Calculated properties

Within TM, BaLaNO in R3m, rhombohedral (+1.5% (10-10) biaxial strain) is found to have a mean atomic volume of 20.1 A^3/atom. Within r2SCAN meta-GGA, In2Ga4P3Bi3 in P3m1, trigonal is found to have a mean atomic volume of 27.8 A^3/atom. HfPtSSe3 in P3m1 was studied in HSE06+D3, where its mean atomic volume equals 22.9 A^3/atom. TlAcCl4 in Pnma, orthorhombic was studied in r2SCAN+rVV10, where its mean atomic volume equals 28.2 A^3/atom. Within r2SCAN meta-GGA, NiSi31B16P16 in C2, monoclinic is found to have a mean atomic volume of 15.2 A^3/atom. Ca3Sc in P4/nmm, tetragonal was studied in r2SCAN meta-GGA, where its mean atomic volume equals 38.2 A^3/atom. ilmenite-type zinc metasilicate (+1.2% [0001] uniaxial strain) was studied in HSE06 hybrid DFT, where its mean atomic volume equals 9.1 A^3/atom. Experiment gives unstrained ZnSiO3 (C2/c) a volume of 11.05 Å³/atom (diffraction). AcGa in Cmcm was studied in r2SCAN meta-GGA, where its mean atomic volume equals 31.0 A^3/atom.